Simulation summary

W2GeC [#194] by optB88-vdW -> elastic constant C33 306.4 GPa, elastic constant C44 91.36 GPa, Poisson's ratio (Hill average) 0.360, longitudinal speed of sound in a polycrystal 4.775 km/s, transverse speed of sound in a polycrystal 2.235 km/s, elastic Debye temperature 313.7 K
LaYCN2O2 [#156] by DFT-LDA -> elastic constant C33 218.5 GPa, elastic constant C44 6.20 GPa, Poisson's ratio (Hill average) 0.419, longitudinal speed of sound in a polycrystal 5.629 km/s, transverse speed of sound in a polycrystal 2.106 km/s, elastic Debye temperature 291.2 K
cadmium aluminum oxide [#111], lattice parameters set to CdGa2O4 values by HSE -> elastic constant C33 148.0 GPa, elastic constant C44 43.37 GPa, Poisson's ratio (Hill average) 0.269, longitudinal speed of sound in a polycrystal 6.237 km/s, transverse speed of sound in a polycrystal 3.504 km/s, elastic Debye temperature 479.0 K
SrPdCl6 [#148] by HSE -> elastic constant C33 40.80 GPa, elastic constant C44 13.72 GPa, transverse speed of sound in a polycrystal 1.729 km/s, elastic Debye temperature 192.9 K
beryllium orthosilicate [#148] by HSE -> elastic constant C33 402 GPa, elastic constant C44 92.1 GPa, elastic constant C66 97.2 GPa [measured: C33 = 391 GPa, C44 = 91.4 GPa]
disilicon dinitride oxide [#36] by r²SCANh -> elastic constant C33 344 GPa, elastic constant C44 147 GPa, elastic constant C66 81.0 GPa
LiAlSiO4 [#82] by GGA-PBEsol -> elastic constant C33 107.2 GPa, elastic constant C44 56.42 GPa, Poisson's ratio (Hill average) 0.247, longitudinal speed of sound in a polycrystal 6.752 km/s, transverse speed of sound in a polycrystal 3.914 km/s, elastic Debye temperature 571.4 K
Hf5Zn2Al [#139] by GGA-PBEsol -> elastic constant C33 140.8 GPa, elastic constant C44 84.00 GPa, Poisson's ratio (Hill average) 0.311, longitudinal speed of sound in a polycrystal 3.952 km/s, transverse speed of sound in a polycrystal 2.070 km/s, elastic Debye temperature 260.5 K
Ti2S2SeTe [#156] by BEEF-vdW -> elastic constant C33 12.05 GPa, elastic constant C44 4.66 GPa, Poisson's ratio (Hill average) 0.195
BiOF [R-3m] by GGA-PBEsol -> elastic constant C33 99.80 GPa, elastic constant C44 33.91 GPa, Poisson's ratio (Hill average) 0.305, longitudinal speed of sound in a polycrystal 3.845 km/s, transverse speed of sound in a polycrystal 2.036 km/s, elastic Debye temperature 272.8 K
zinc blende gallium(III) antimonide by OFR2 -> elastic constant C33 94.1 GPa, elastic constant C44 42.4 GPa, elastic constant C66 42.4 GPa [measured: C44 = 43.22 GPa (zinc blende, single crystal, 296 K, ultrasound)]
Al2SiTe [I-42d] by r²SCAN -> elastic constant C33 92.87 GPa, elastic constant C44 41.76 GPa, Poisson's ratio (Hill average) 0.261, longitudinal speed of sound in a polycrystal 5.587 km/s, transverse speed of sound in a polycrystal 3.176 km/s, elastic Debye temperature 353.1 K
beryl (Be3Al2Si6O18) by GGA-PBEsol -> elastic constant C33 272 GPa, elastic constant C44 60.2 GPa, elastic constant C66 82.2 GPa [measured: C33 = 283.4 GPa (hexagonal, single crystal, 298 K), C44 = 66.1 GPa (hexagonal, single crystal, 298 K), C66 = 91 GPa (beryl, single crystal, adiabatic)]
Cu2PSe4 [#121] by GGA-PBEsol -> elastic constant C33 61.51 GPa, elastic constant C44 22.71 GPa, Poisson's ratio (Hill average) 0.343, longitudinal speed of sound in a polycrystal 3.324 km/s, transverse speed of sound in a polycrystal 1.623 km/s, elastic Debye temperature 195.0 K
CaPtAgGe2 [#119] by HSE -> elastic constant C33 144.8 GPa, elastic constant C44 34.25 GPa, Poisson's ratio (Hill average) 0.352, longitudinal speed of sound in a polycrystal 4.009 km/s, transverse speed of sound in a polycrystal 1.914 km/s, elastic Debye temperature 237.8 K
skutterudite iridium triarsenide by LAK -> elastic constant C33 258 GPa, elastic constant C44 88.4 GPa, elastic constant C66 88.4 GPa
BaSrCa2As2O [#107] by GGA-PBEsol -> elastic constant C33 88.17 GPa, elastic constant C44 28.21 GPa, Poisson's ratio (Hill average) 0.222, longitudinal speed of sound in a polycrystal 4.755 km/s, transverse speed of sound in a polycrystal 2.842 km/s, elastic Debye temperature 319.6 K
Mg2SnS4 [I-42m] by HSE -> elastic constant C33 42.52 GPa, elastic constant C44 23.86 GPa, Poisson's ratio (Hill average) 0.299, longitudinal speed of sound in a polycrystal 4.243 km/s, transverse speed of sound in a polycrystal 2.271 km/s, elastic Debye temperature 256.6 K
Rh2Cu2Zn3 [#166] by HSE -> elastic constant C33 234.1 GPa, elastic constant C44 33.76 GPa, Poisson's ratio (Hill average) 0.362
manganese tungsten oxide [#13] by GGA-PBEsol -> elastic constant C33 273 GPa, elastic constant C44 69.1 GPa, elastic constant C66 46.3 GPa
Hf3TiCN3 [#156] by GGA-PBEsol -> elastic constant C33 593.3 GPa, elastic constant C44 108.1 GPa, Poisson's ratio (Hill average) 0.255, longitudinal speed of sound in a polycrystal 6.300 km/s, transverse speed of sound in a polycrystal 3.612 km/s, elastic Debye temperature 534.9 K
SrMgCdSi2 [P42/mmc] by GGA-PBEsol -> elastic constant C33 104.3 GPa, elastic constant C44 29.96 GPa, Poisson's ratio (Hill average) 0.266, longitudinal speed of sound in a polycrystal 4.869 km/s, transverse speed of sound in a polycrystal 2.748 km/s, elastic Debye temperature 325.4 K
hausmannite (manganomanganic oxide) by PBE0 -> elastic constant C33 162 GPa, elastic constant C44 56.4 GPa, elastic constant C66 27.6 GPa
312 MAX phase Ti3GeC2 by OFR2 -> elastic constant C33 346 GPa, elastic constant C44 136 GPa, elastic constant C66 137 GPa
LaPdPb2Si [#107] by GGA-PBEsol -> elastic constant C33 102.9 GPa, elastic constant C44 29.25 GPa, Poisson's ratio (Hill average) 0.349, longitudinal speed of sound in a polycrystal 3.430 km/s, transverse speed of sound in a polycrystal 1.653 km/s, elastic Debye temperature 191.7 K
L12 ScAl3 [Pm-3m] by AM05 -> elastic constant C33 192 GPa, elastic constant C44 79.6 GPa, elastic constant C66 79.6 GPa
MnB4 [P21/c] by HSEsol -> elastic constant C33 574 GPa, elastic constant C44 272 GPa, elastic constant C66 280 GPa